Calculated properties

| Compound | Symmetry | System | expt. | Theory | Remark | Result |
|---|---|---|---|---|---|---|
| HgZnSe₂ | Cm, No. 8 | -0.75% strain applied along the [112̄0] axis | - | DFT-HSE06 | - | calculated smallest valence-to-conduction band gap at the same k-point 0.725 eV; strain energy per atom 0.009 meV/atom; uniaxial tensile stress (negative in compression) -0.412 GPa |
| alpha-quartz silicon dioxide | - | B at the Si position | - | DFT-HSE06 | further charges may be stable | E_ZPL (electron capture, initial charge 0) 6.01 eV; structural relaxation energy after a defect of charge 0 captures an electron 1.59 eV; avg. phonon energy (e⁻ capture at q = 0) 105 meV; lower bound on the HR factor for electron capture at charge 0 15.2; classical electron capture barrier for charge state 0 3.06 eV; emission maximum assuming radiative electron capture by a center of charge 0 4.41 eV |
| Bi₂Te₂Se | P2₁/m, No. 11 | - | Bi2Te2Se (R-3m): highest zone-centre phonon 155 cm⁻¹ (at 10 K, by Raman scattering, on a single crystal) | r2SCAN+rVV10 | without LO-TO splitting | highest phonon wavenumber at q = 0 (without LO–TO splitting) 163 1/cm |
| FePt₂Ni₈ | C2/m, No. 12 | - | - | DFT-HSE06 | doubtful: it includes the strain energy of another functional's geometry | enthalpy of formation -0.18 eV atom⁻¹ |